According to r²SCAN+rVV10, Pm-3n V3Ge(100) on Fm-3m CdO(100) has a closest atomic contact across the interface of 1.84 Å and an interfacial dipole of 0.48 eV.
At the MACE-MPA-0 (machine-learned potential) level, HfPd2In (P4/mmm) (+1.6% biaxial strain in the (001) plane, other dimensions held) shows an energy relative to the unstrained structure of 7.363 meV/atom and a direction-averaged in-plane stress σip (positive for tension) of 3.851 GPa.
At the r²SCAN shifted to the HSE06 gap level, NaMg₄V₃O₁₂ (I-42d, No. 122) shows a direct absorption edge (α = 1 μm⁻¹) of 5.04 eV, a calculated absorption threshold measured from the band-gap energy of 0.07 eV, a direct absorption edge (α = 10 μm⁻¹) of 5.18 eV, an α_dir(589 nm) of 0.00 per μm and an ideal solar cell efficiency for a 0.5 μm thick absorber with direct absorption only of 0.0 %.
According to MS-B86bl, In5AlN3P3 (P3m1) (+5.4% shear strain between [0001] and [1-100]) has a calculated bandgap energy of 0.00 eV.
According to r²SCAN, Ta₂NbRu (P4/mmm, No. 123) has an electron occupation of the 5d subshell per tantalum atom of 3.8, an occupied Ta 5d band center relative to the Fermi level of -2.54 eV, an electron occupation of the 4d subshell per niobium atom of 4.3, an occupied Nb 4d band center relative to the Fermi level of -2.07 eV, an electron occupation of the 4d subshell per ruthenium atom of 7.3 and an occupied Ru 4d band center relative to the Fermi level of -3.21 eV.
At the r²SCAN level, the neutral B vacancy (4-fold site) in IrB₃ (P-6m2, No. 187) (supercell of 72 atoms) shows an average outward displacement of the defect's nearest neighbors of -0.782 Å and a maximum host-atom displacement of 0.782 Å.
At the r²SCAN level, Zr₂Pd₄Pt (C2/m, No. 12) shows a calculated E_gap with SO coupling of 0.00 eV.
According to r²SCAN+SOC, Fe3NiRh4 (Pmmm) has a magnetic polarization J (spin only) of 1.66 T.
At the r²SCAN level, Rb4CdPu3O12 (Im-3m) shows an E_form of -2.41 eV/atom.
According to r²SCAN, cubic K2SiF6 (Fm-3m) has a volume per atom of 14.4 Å3/atom. Measurements on it find a volume of 14.47 Å³/atom (diffraction).
At the r²SCAN+SOC level, hole transport in half-Heusler TiCoSb (F-43m, No. 216) (remark: The undoped crystal's own electrons and holes change the coefficient by 10 μV/K or more up to 10¹⁸ per cm³ at 900 K, and the second set's often at heavier doping and lower temperature too. Those values hang on the gap, and on giving electrons and holes the same relaxation time. HSE06 gives these bands a gap of 1.40 eV) shows a Seebeck coefficient (1e+18 cm⁻³ doping, 300 K) of 690 μV K⁻¹, a Seebeck coefficient (1e+19 cm⁻³ doping, 300 K) of 492 μV K⁻¹, a Seebeck coefficient (1e+20 cm⁻³ doping, 300 K) of 303 μV K⁻¹ and a Seebeck coefficient (1e+21 cm⁻³ doping, 300 K) of 157 μV K⁻¹.
At the r²SCAN level, Mg₃ZnO₄ (Cm, No. 8) shows a C44 of 49.3 GPa, a C55 of 44.2 GPa, a C66 of 52.5 GPa, a C15 of -17.2 GPa, a C25 of -3.7 GPa and a C35 of -3.3 GPa.
According to r²SCAN+rVV10, a-Sb₂₅Se₄₄S₃₁ (at.%) (remark: a learned potential made the glass; this method failed its lab check; its conductivities tend to be low) has an Allen–Feldman thermal conductivity κAF at 300 K of 0.147 W/m·K and a heat diffusivity at 300 K of 0.109 mm²/s.
At the r²SCAN level, TaNbVN₃ (Cm, No. 8) shows a DOS within ~0.2 eV of EF of 0.084 states/eV per atom.
According to r²SCAN, La₂InSn₈ (P4/mmm, No. 123) has a bare conduction-electron plasma energy Ep of 4.86 eV, an unscreened plasma energy (minimum over polarisation directions) of 3.85 eV, a lowest plasmon energy of 13.23 eV, a localized surface plasmon resonance quality factor −ε1/ε2 at 633 nm of 0.60, a solar absorptance of an opaque sample of 26 % and a daylight transmittance of a 10 nm film of 17 %.
At the r²SCAN+U and HSE06 level, TiV₂MoO₆ (R3, No. 146) shows a strongest IR peak position of 448 cm⁻¹, an integrated IR intensity (strongest peak) of 2614 km/mol, a total infrared intensity of 11996 km/mol and a wavenumber of the highest-lying longitudinal polar phonon of 699 cm⁻¹.
According to HISS, C₆H₄N₂O₄ (P2₁/c, No. 14) (under 3 GPa) has a calculated Eg (direct) of 3.521 eV.
According to HSE, Na2InUCl8 (P2/m) has a maximum absolute local magnetic moment on U (atomic-sphere integration) of 2.68 μ_B.
According to r²SCAN, the Sn/SiGe (110) interface has an interfacial energy σ of 0.559 J/m2.
At the r²SCAN level, YNi₄Zn (F-43m, No. 216) shows a real part of the dielectric function at 633 nm of -14 and an imaginary part of the dielectric constant at a wavelength of 633 nm of 21.
According to r²SCAN, PdTeS (C2/m, No. 12) has an electron occupation of the 3p subshell per sulfur atom of 4.3 and an occupied S 3p band center relative to the Fermi level of -4.38 eV.
According to r²SCAN, FePd3Pt4 (I4/mmm) (remark: metallic, and in good metals electrons carry most of the heat) has a K/G of 2.70, a P-wave velocity VP of 4.56 km/s, a speed of sound (transverse waves) of 2.27 km/s, a vm of 2.55 km/s, a ΘD of 308 K and a minimum lattice thermal conductivity κ_min of 0.84 W/m·K.
At the r²SCAN+rVV10 level, CsAlCl₄ (Pnma, No. 62) shows an E_form of -2.14 eV/atom.
According to r²SCAN+U, Hf2MoO6 (P-1) (remark: without scattering by spins) has a κL along a at 300 K (BTE, r2SCAN+U) of 25.12 W/m·K, a κ_lat,b (300 K, BTE, r²SCAN+U) of 15.60 W/m·K, a phonon thermal conductivity in the c direction at 300 K from the BTE with r2SCAN+U force constants of 18.23 W/m·K, a r2SCAN+U Boltzmann-transport lattice thermal conductivity κl along the highest-κ direction at 300 K of 25.14 W/m·K and an average lattice thermal conductivity of the isotopically pure crystal at 300 K (BTE, r2SCAN+U) of 19.62 W/m·K.